compound, source, volume of the conventional unit cell
"C6H12P2O7N2 (P-1, 58 atoms per cell, 293 K, diffraction)", experimental, "542.8 Å³, or 9.36 Å³ per atom"
"AlSb (F-43m, Z = 4, diffraction)", experimental, "230.9 Å³, or 28.86 Å³ per atom"